Simulation summary

r2SCAN gives Sc4IrGa3 (#25) a nearest neighbours (Ga–Ga) of 2.63 Å, a nearest neighbours (Ir–Ga) of 2.68 Å, a nearest neighbours (Sc–Ir) of 2.68 Å and a nearest neighbours (Sc–Ga) of 2.78 Å.
r2SCAN, quasi-harmonic to first order predicts that Pd3Cu13 (P4/mmm) has a mean linear thermal expansion at 300 K by r2SCAN of 14.27 10⁻⁶/K, a mean linear thermal expansion from 300 to 1000 K by r2SCAN of 14.9 10⁻⁶/K, a mean Grüneisen parameter at 300 K by r2SCAN of 2.16 and a thermal pressure coefficient at 300 K by r2SCAN of 6.99 MPa/K.
r2SCAN predicts that VAlB (#63) has a formation energy of -0.6 eV/atom.
r2SCAN+rVV10 predicts that NbMoS4 (#6) has an elastic constant (C44) of 14.6 GPa, an elastic constant (C55) of 14.1 GPa, an elastic constant (C66) of 77.1 GPa, an elastic constant (C15) of -3.2 GPa, an elastic constant (C25) of 2.7 GPa and an elastic constant (C35) of 0.2 GPa.
r2SCAN+rVV10 gives C11H8N2S (#4) an electron mass (along a) of 2.1 m_e, an electron mass (along b) of 6.4 m_e and an electron mass (normal to the ab plane) of 7.0 m_e.
r2SCAN predicts that the (0001) surface of MoFe2 Laves phase (P63/mmc) (ending in Mo over Fe and, on the other side, ending in 3 Fe over Mo) has a mean surface energy of 2.74 J/m² and a mean tensile surface stress averaged over directions of 2.4 N/m.
r2SCAN+U gives CuTa12Mo11O48 (#69) (remark: the magnetic order is undecided) a largest atomic moment of 1.73 μB and a magnetisation of 0.00 T.
r2SCAN+rVV10 and r2SCAN predicts that Y3AlSe6 (#36) has an electron Frohlich coupling of 1.40, an electron polaron binding of 42 meV, an electron polaron mass of 0.87 m_e and a mean longitudinal polar phonon of 29 meV.
HSE06 gives PtSn3S8 (#166) a computed smallest direct gap of 1.993 eV.
r2SCAN predicts that the CsK2Sc(PO4)2(0001) surface (#164) (half a layer of Cs termination above O) has a tensile surface stress averaged over directions of 0.2 N/m.
optPBE-vdW predicts that Sr2CN2F2 (#164) (+1% uniaxial strain along [1-100]) has a lowest optical phonon at the zone centre (negative if imaginary) of 66.87 cm⁻¹.
r2SCAN predicts that LaAmZr2O7 (#74) has an effective density of valence states at 300 K of 4.2e+20 per cm³, a distance to the next valence band of its spin of 0.10 eV and a distance to the valence top of the other spin of 2.09 eV.
r2SCAN+rVV10 predicts that PdPt3In2Te6 (#164) has a formation energy of -0.5 eV/atom.
r2SCAN predicts that F on O's site next to a vacancy of O in α-quartz SiO2 (P3221) (remark: F_O–v_O(+3) may not be converged) has a metastable transition level above valence band (+3/+2) of 1.78 eV.
MACE-MPA-0 (machine-learned potential) gives Sc2HfCu (#123) an elastic constant C44 of 52.09 GPa, a Poisson's ratio (Hill average) of 0.264, a longitudinal speed of sound in a polycrystal of 4.378 km/s, a transverse speed of sound in a polycrystal of 2.481 km/s and an elastic Debye temperature of 302.8 K.
As measured, unstrained MoB (I41/amd) has a volume of 10.23 Å³/atom (diffraction). PET-OMat-S (machine-learned potential) gives beta-MoB (Cmcm) (+1% biaxial strain in the (010) plane) a volume of 10 Å³/atom.
r2SCAN predicts that a neutral missing titanium atom in ordered BaZr0.125Ti0.875O3 (#107) (site 4b at 0 0.5 0.38, Ti-rich) has a unrelaxed formation energy of 17.01 eV and a change of net moment of 2 μB.
HSE06 gives Ti vacancy in Pb2Ti3O8 (C2/m) (site 4h at 0 0.26 0.5) a transition level above valence band (+2/+1) of 0.16 eV, a transition level below conduction band (+2/+1) of 2.65 eV, a transition level above valence band (-2/-4) of 0.56 eV and a transition level below conduction band (-2/-4) of 2.26 eV.
r2SCAN+rVV10 gives SeF (P1) an elastic constant (C44) of 4.6 GPa, an elastic constant (C55) of 10.4 GPa, an elastic constant (C66) of 9.7 GPa, an elastic constant (C14) of 1.2 GPa, an elastic constant (C15) of -2.2 GPa and an elastic constant (C16) of -0.4 GPa.
r2SCAN predicts that Ba2CoZn4 (I4/mmm) has a nearest neighbours (Co–Zn) of 2.26 Å and a nearest neighbours (Ba–Zn) of 3.37 Å.
r2SCAN gives MgNi6Ga5 (#65) a formation energy of -0.4 eV/atom.
r2SCAN shifted to the HSE06 gap predicts that α-osmium tetraphosphide has a refractive index at long wavelengths of 3.69, an electronic permittivity of 13.6, a refractive index at 589 nm of 4.22, a birefringence at long wavelengths of 0.130, a birefringence at 589 nm of 0.307 and an onset of direct absorption at 1 per μm of 1.83 eV.
r2SCAN gives Pt2Ni (#71) (spins alternating (001) planes) a volume of 14 Å³/atom.
G0W0 with spin-orbit coupling predicts that PbMo2O5(SeO3)2 (#2) has a computed band gap of 4.1 eV.